{"compound": "AlH3", "space_group": "R-3c, no. 167", "method": "HSE06 hybrid DFT", "volume [Å3/atom]": 8.3, "experiment": "AlH3 (Pnnm): volume 9.52 Å³/atom (293 K, diffraction)"}
{"compound": "Y2C", "space_group": "R-3m, no. 166", "system": "-1% (0001) biaxial strain", "method": "DFT (PBEsol)", "lattice parameter a [angstrom]": 3.526, "c [angstrom]": 18.35, "ρ [g/cm3]": 4.787, "average nearest-neighbor distance ⟨dNN⟩ [angstrom]": 2.439, "d_min(Y–first shell) [angstrom]": 2.439, "maximum first-shell bond length around yttrium [angstrom]": 2.439, "experiment": "unstrained Y2C (R-3m): a = 3.616, c = 17.965 Å"}
{"compound": "TiO2", "space_group": "I41/amd", "system": "on the lattice of HfO2", "method": "vdW-DF", "theoretical band gap Eg [eV]": 1.77, "experiment": "unstrained TiO2 (phase not stated): band gap 3.2 eV"}
{"compound": "InAl2As2Sb", "space_group": "I-4m2", "system": "on the lattice of GaAl2As2Sb", "method": "DFT (PBE)", "theoretical band gap Eg [eV]": 0.84}